Crystal, Space group, System, Functional, Remark, Result, lab value
orthorhombic O6SSr3, "Cmc21, orthorhombic", -, r2SCAN, -, phonon entropy at 50 K 34 J/(mol K); phonon entropy at 100 K 89 J/(mol K); phonon entropy at 200 K 180 J/(mol K); phonon entropy at 298 K 248 J/(mol K); phonon entropy at 600 K 394 J/(mol K); phonon entropy at 1000 K 513 J/(mol K), -
stillwellite-type AsBBaO5, -, -, harmonic phonons in HSE06 (as a correction to r2SCAN's), -, lattice vibrational entropy at 298 K from HSE06 harmonic phonons 151.2 J/(mol K); harmonic vibrational specific heat C_v at T = 298 K calculated with HSE06 132.0 J/(mol K); upper edge divided by lower edge of the lowest-frequency gap in the HSE06 phonon spectrum (set to 1 without a gap) 1.02; HSE06 highest zone-center phonon frequency without the non-analytical correction 1133 cm^-1; HSE06 most negative phonon frequency (0 if no imaginary modes) 0 cm^-1; minimum Γ-point optical mode frequency with the HSE06 hybrid functional (imaginary modes negative) 64 cm^-1, -
hexagonal TaV3Te8 (tantalum vanadium telluride), "P-6m2, hexagonal", -, r2SCAN+rVV10, -, ΔE_hull 111 meV per atom; crystal binding energy relative to isolated atoms 4.00 eV per atom; D(E_F) 0.30 per eV per atom; bare electronic specific heat coefficient γ 8.6 mJ/(mol K²); mass density 7.11 g/cm³; formation energy per atom including spin-orbit coupling -0.401 eV per atom, -
cubic NiSnSe (nickel tin selenide), "P213, cubic", -, r2SCAN, -, ΔE_hull 14 meV per atom; crystal binding energy relative to isolated atoms 3.83 eV per atom; D(E_F) 0.19 per eV per atom; bare electronic specific heat coefficient γ 1.35 mJ/(mol K²); mass density 7.65 g/cm³; formation energy per atom including spin-orbit coupling -0.345 eV per atom, -
trigonal intermetallic Ru2CoAg, "P3m1, trigonal", -, PBEsol+DMFT, -, Sommerfeld parameter γ 26.416 mJ/(mol K²), -
"amorphous Fe-B-Co alloy (21 at.% B and 11 at.% Co, balance Fe)", -, -, r2SCAN, a learned potential made the glass, vibrational entropy at 300 K 2.93 k_B per atom; E_ZPE 50.0 meV per atom, -
triclinic Y4CoCr3O12 (yttrium cobalt chromium oxide), "P-1, triclinic", -, r2SCAN+U, -, phonon entropy at 50 K 12 J/(mol K); phonon entropy at 100 K 64 J/(mol K); phonon entropy at 200 K 206 J/(mol K); phonon entropy at 298 K 340 J/(mol K); phonon entropy at 600 K 638 J/(mol K); phonon entropy at 1000 K 882 J/(mol K), -
orthorhombic Ni2AlGe3 (nickel aluminum germanide), "C2221, orthorhombic", -, r2SCAN, -, ΔE_hull 53 meV per atom; crystal binding energy relative to isolated atoms 4.35 eV per atom; D(E_F) 0.22 per eV per atom; bare electronic specific heat coefficient γ 3.18 mJ/(mol K²); mass density 7.00 g/cm³, -
orthorhombic LaCoC2 (lanthanum cobalt carbide), "Amm2, orthorhombic", -, PBEsol+DMFT, -, Sommerfeld parameter γ 5.080 mJ/(mol K²), -
LiSc3Br8, R-3m, -, r2SCAN+rVV10, -, ΔE_hull 0.0 meV per atom; crystal binding energy relative to isolated atoms 4.01 eV per atom; D(E_F) 0.24 per eV per atom; bare electronic specific heat coefficient γ 6.8 mJ/(mol K²); mass density 4.04 g/cm³, -
monoclinic intermetallic Ca3Au2Zn4, "C2/m, monoclinic", -, r2SCAN, -, ΔE_hull 30 meV per atom; crystal binding energy relative to isolated atoms 2.62 eV per atom; D(E_F) 0.55 per eV per atom; bare electronic specific heat coefficient γ 11.70 mJ/(mol K²); mass density 6.58 g/cm³; formation energy per atom including spin-orbit coupling -0.526 eV per atom, -
monoclinic Cr2ZrTe4 (chromium zirconium telluride), "C2/m, monoclinic", -, r2SCAN+rVV10, -, ΔE_hull 35 meV per atom; crystal binding energy relative to isolated atoms 4.00 eV per atom; D(E_F) 0.37 per eV per atom; bare electronic specific heat coefficient γ 6.09 mJ/(mol K²); mass density 6.37 g/cm³; formation energy per atom including spin-orbit coupling -0.639 eV per atom, -
hexagonal VNiP (vanadium nickel phosphide), "P-62m, hexagonal", -, r2SCAN, -, ΔE_hull 18 meV per atom; D(E_F) 0.73 per eV per atom; bare electronic specific heat coefficient γ 5.16 mJ/(mol K²); mass density 6.64 g/cm³, -
amorphous silicon germanium oxide (Si0.65Ge0.35O2), -, -, r2SCAN+rVV10, a learned potential made the glass, vibrational entropy at 300 K 1.90 k_B per atom; E_ZPE 96.1 meV per atom, -
orthorhombic intermetallic Ti5In6, "Immm, orthorhombic", -, r2SCAN, -, ΔE_hull 78 meV per atom; crystal binding energy relative to isolated atoms 3.62 eV per atom; D(E_F) 0.49 per eV per atom; bare electronic specific heat coefficient γ 12.8 mJ/(mol K²); mass density 6.98 g/cm³, -
monoclinic Y4InSi (yttrium indium silicide), "P21/m, monoclinic", -, r2SCAN, -, ΔE_hull 61 meV per atom; crystal binding energy relative to isolated atoms 4.46 eV per atom; D(E_F) 0.60 per eV per atom; bare electronic specific heat coefficient γ 8.46 mJ/(mol K²); mass density 5.04 g/cm³, -
monoclinic iron orthoniobate (FeNbO4), "C2/m, monoclinic", -, r2SCAN+U, -, phonon entropy at 50 K 4.8 J/(mol K); phonon entropy at 100 K 22.8 J/(mol K); phonon entropy at 200 K 69.0 J/(mol K); phonon entropy at 298 K 109.2 J/(mol K); phonon entropy at 600 K 198.0 J/(mol K); phonon entropy at 1000 K 270.6 J/(mol K), -
Zr2IrAl, P21/m, -, r2SCAN, -, ΔE_hull 79 meV per atom; crystal binding energy relative to isolated atoms 6.28 eV per atom; D(E_F) 0.74 per eV per atom; bare electronic specific heat coefficient γ 7.00 mJ/(mol K²); mass density 8.71 g/cm³; formation energy per atom including spin-orbit coupling -0.756 eV per atom, -
hexagonal intermetallic TlBi2, "P6/mmm, hexagonal", -, PBEsol + SOC, -, superconducting energy gap 1.0 meV; relative variation of the superconducting energy gap Δ 29 %; superconducting London penetration depth 50 nm; coherence length 76 nm; Sommerfeld constant γ including the electron-phonon factor (1 + λ) 9.2 mJ/(K² mol of formula units); D(E_F) including both spins 0.51 per eV per atom, "Sommerfeld coefficient = 8.64 mJ/(mol K²) (below 4 K, by relaxation calorimetry, on a polycrystal)"
monoclinic Ir2NiGe4 (iridium nickel germanide), "C2/m, monoclinic", "(110)-oriented surface, 10.1 Å thick", PBEsol+DMFT, -, Sommerfeld parameter γ 9.968 mJ/(mol K²), -
tetragonal intermetallic Zr3TiVAg, "I4/mmm, tetragonal", -, PBEsol+DMFT, -, Sommerfeld parameter γ 26.964 mJ/(mol K²), -
hexagonal intermetallic VAuGa, "P-62m, hexagonal", with the lattice vectors of VIrGa, PBEsol+DMFT, -, Sommerfeld parameter γ 26.958 mJ/(mol K²), -
Zn11In, I41/amd, -, r2SCAN, -, ΔE_hull 38 meV per atom; crystal binding energy relative to isolated atoms 1.51 eV per atom; D(E_F) 0.23 per eV per atom; bare electronic specific heat coefficient γ 6.4 mJ/(mol K²); mass density 7.28 g/cm³, -
orthorhombic lead aluminate (PbAl2O4), "Ama2, orthorhombic", -, r2SCAN, -, phonon entropy at 50 K 16.8 J/(mol K); phonon entropy at 100 K 44.8 J/(mol K); phonon entropy at 200 K 95.9 J/(mol K); phonon entropy at 298 K 140.0 J/(mol K); phonon entropy at 600 K 239.4 J/(mol K); phonon entropy at 1000 K 322.7 J/(mol K), -
hexagonal intermetallic Zr2MnAl3, "P63/mmc, hexagonal", -, r2SCAN, -, ΔE_hull 0.0 meV per atom; crystal binding energy relative to isolated atoms 4.77 eV per atom; D(E_F) 0.47 per eV per atom; bare electronic specific heat coefficient γ 6.60 mJ/(mol K²); mass density 5.03 g/cm³, -
YAP (yttrium orthoaluminate) (YAlO3), -, -, "a learned potential, quasi-harmonic to first order, at constant pressure, without any electrons' part, on a structure that the potential relaxed and DFT didn't", -, MLIP-predicted specific heat at constant pressure at 300 K 90.5 J/(mol K), "heat capacity = 91.3 J/(mol K) (298 K, quoted from Aggarwal et al.)"
"a-Ge-Se-Te (38 at.% Se and 14 at.% Te, balance Ge)", -, -, r2SCAN+rVV10, a learned potential made the glass, vibrational entropy at 300 K 5.02 k_B per atom; E_ZPE 24.8 meV per atom, -
hexagonal nickel nitride (Ni3N), "P6322, hexagonal", -, PBEsol+DMFT, -, Sommerfeld parameter γ 8.080 mJ/(mol K²), -
orthorhombic intermetallic BaBi3, "Cmcm, orthorhombic", -, r2SCAN+rVV10, -, ΔE_hull 78 meV per atom; crystal binding energy relative to isolated atoms 3.00 eV per atom; D(E_F) 0.53 per eV per atom; bare electronic specific heat coefficient γ 5.04 mJ/(mol K²); mass density 8.82 g/cm³; formation energy per atom including spin-orbit coupling -0.548 eV per atom, -
monoclinic intermetallic V11Mn8Al5, "C2/m, monoclinic", -, r2SCAN+DMFT at 600 K with a fixed double counting, -, "minimum of the magnetic-ion character at the VBM and at the CBM (DMFT, 0 if gapless or if the gap is set by a wide band) 0.00 %; electronic heat capacity coefficient by DMFT 158 mJ/(mol K²)", -
half-Heusler BiNiY, "F-43m, cubic", -, "r2SCAN, harmonic", -, "high-to-low edge ratio of the lowest-lying vibrational band gap at the r2SCAN level (1 if no gap opens) 1.12; zero-point energy (r2SCAN) 24.8 meV per atom; S_vib(298 K, r2SCAN) 113.7 J/(mol K)", -
rhombohedral intermetallic TaNb, "R-3m, rhombohedral", -, PBEsol+DMFT, -, Sommerfeld parameter γ 4.110 mJ/(mol K²), "Nb0.5Ta0.5 (alloy, Im-3m): Sommerfeld coefficient = 6.53 mJ/(mol K²)"